First-principles data

[an estimate of Ce³⁺'s light (r²SCAN+U ΔSCF and a learned potential's force constants, scaled to measurement)] YAlSiO5 (Pbam): estimated Ce³⁺ 5d–4f photoluminescence (PL) energy = 3.07 eV
[an estimate of Ce³⁺'s light (PBEsol ΔSCF and a learned potential's force constants, scaled to measurement)] Rb2CaH2F2 (I4/mmm): estimated Ce³⁺ 5d–4f photoluminescence (PL) energy = 3.01 eV
[an estimate of Ce³⁺'s light (r²SCAN+U ΔSCF and a learned potential's force constants, scaled to measurement)] LiBaAl3N4 (P-1): estimated Ce³⁺ 5d–4f photoluminescence (PL) energy = 2.21 eV